Calculated properties

Task: estimate the r²SCAN result for YPtAu2 (space group I4/mmm).
Answer: DOS at E_F 0.35 per eV per atom

Q: What does r²SCAN give for Ba2Ir3O9 (space group I23)?
A: The total DOS at the Fermi energy calculated with SOC is 0.49 per eV per atom.

Task: estimate the r2SCAN+rVV10 result for La3SbN (space group P63/mmc).
Answer: λ_dip (reflectance) 550 nm and dip reflectivity R_dip 27 %

Task: estimate the r2SCAN+rVV10 result for Ti2TaS6 (space group P-31m).
Answer: layer strain upon isolation from the bulk 0.0 %, bulk layer spacing d 5.82 Å and shortest interlayer contact 3.51 Å

Q: What does r2SCAN+rVV10 give for ordered ZnTe0.5Se0.5 (space group R3m)?
A: The formation energy relative to the convex hull is 31 meV atom⁻¹, the cohesive energy per atom is 2.79 eV atom⁻¹, the ρ_calc is 5.55 g/cc and the SOC-corrected formation energy is -0.645 eV atom⁻¹.

Q: What does r2SCAN+rVV10 give for SbF5 (space group I4/m)?
A: The 5s orbital population per Sb atom (occupied states) is 0.6, the centre of gravity of the occupied Sb 5s states with respect to the top of the valence band is -7.06 eV, the 5p orbital population per Sb atom (occupied states) is 0.8, the centre of gravity of the occupied Sb 5p states with respect to the top of the valence band is -3.78 eV, the 2p orbital population per F atom (occupied states) is 5.6 and the centre of gravity of the occupied F 2p states with respect to the top of the valence band is -1.67 eV.

Task: estimate the r²SCAN result for BaY2Si3O10 (space group P21/m).
Answer: average second-order on-site IFC of Ba atoms 87 N/m, average second-order on-site IFC of Y atoms 251 N/m, average second-order on-site IFC of Si atoms 735 N/m and average second-order on-site IFC of O atoms 299 N/m

Q: What does r²SCAN give for La3Ir2In3 (space group P-62m)?
A: The volume-normalised absorption cross-section of a small spherical particle in water over 400–700 nm is 17 μm²/μm³ and the volume-normalised absorption cross-section of a small spherical particle in water over 700–1350 nm is 5.4 μm²/μm³.

Task: estimate the r2SCAN+U result for AgMnAs2O7 (space group C2).
Answer: volume per atom 12.6 A^3/atom

Q: What does r2SCAN+rVV10 with HSE06 band edges give for an O atom occupying a Bi lattice site (OBi) in Al2BiSb (space group I-42d) (in the growth regime where the defect forms most readily)?
A: The formation energy E_f of the defect with charge +1 for a Fermi level at the top of the valence band is 3.01 eV, the formation energy E_f of the defect with charge 0 for a Fermi level at the top of the valence band is 3.52 eV, the formation energy E_f of the defect with charge -1 for a Fermi level at the top of the valence band is 3.81 eV, the formation energy E_f of the defect with charge -2 for a Fermi level at the top of the valence band is 5.13 eV and the formation energy E_f of the defect with charge -3 for a Fermi level at the top of the valence band is 6.82 eV.

Task: estimate the r²SCAN result for EuRu2Si2 (space group I4/mmm).
Answer: per-axis rms displacement of Eu atoms from equilibrium at 0 K 0.035 Å, per-axis rms displacement of Ru atoms from equilibrium at 0 K 0.032 Å and per-axis rms displacement of Si atoms from equilibrium at 0 K 0.046 Å

Task: estimate the r²SCAN result for Ga4Al2Sn (space group P-1).
Answer: bare Drude plasma energy 9.10 eV, minimum unscreened plasma energy over polarizations 8.29 eV, lowest bulk plasmon energy 14.11 eV, negative of the ratio of the real to the imaginary part of the permittivity at 633 nm 1.8, absorptance averaged over the solar spectrum in the opaque limit 11 % and T_vis of a 10 nm film 8 %

Q: What does r²SCAN give for Sr2PdAl3 (space group P63/mmc)?
A: The free-carrier plasma frequency is 3.62 eV, the √⟨v_F²⟩ is 5.22 ×10⁵ m/s, the ρ·λ is 20.5 ×10⁻¹⁶ Ω m², the lowest free-carrier plasma energy is 3.03 eV, the max. plasma freq. is 3.88 eV and the ρ_0λ along the best axis is 17.8 ×10⁻¹⁶ Ω m².

Q: What does r²SCAN give for GdCu2 (space group Imma)?
A: The mean Bader basin volume V_Bader of Gd is 18.0 Å3 and the mean Bader basin volume V_Bader of Cu is 17.9 Å3.

Task: estimate the r²SCAN result for AuZn3 (space group P63/mmc).
Answer: closest Zn–Zn contact distance 2.73 Å and nearest-neighbour Au–Zn distance 2.74 Å

Q: What does r²SCAN give for SrAl2O(BO3)2 (space group R32)?
A: The volume per atom is 13.9 A^3/atom.
Measurements on it find a volume of 13.84 Å³/atom (diffraction).

Task: estimate the r²SCAN result for the (11-20) surface of Zr5Sn3B (space group P63/mcm) (ending in Zr over 2 Sn).
Answer: surface relaxation Δz of the outer Zr atoms (relative to the slab center, outward positive) -0.24 Å

Task: estimate the DD-RSH-CAM with spin-orbit coupling result for Ba3ZnNb2O9 (space group P-3m1).
Answer: calculated difference between the lowest direct and fundamental band gaps (E_dir − E_g) in DD-RSH-CAM 0.22 eV

Task: estimate the HSE06 result for Ca3VI8 (space group R-3m).
Answer: calculated band gap 3.92 eV

Q: What does HSE06 give for BaNi(SeO4)2 (space group R-3)?
A: The calculated band gap is 5.15 eV.

Q: What does r2SCAN+U give for LaCrTiO6 (space group P-31c)?
A: The local magnetic moment on Cr is 0.99 μ_B and the local magnetic moment on O is -0.03 μ_B.

Q: What does r2SCAN+rVV10 give for a film of W(110) on MgSiN2(010)?
A: The interfacial spacing d is 1.89 Å.

Task: estimate the PET-OMAD-S (machine-learned potential) result for Hf4C2SiSn (space group P-6m2).
Answer: lowest zone-center optical phonon frequency (negative if imaginary) 56.28 cm-1

Q: What does HSE06 give for Cu3SiTe3 (space group P-31m)?
A: The calculated band gap is 0.31 eV.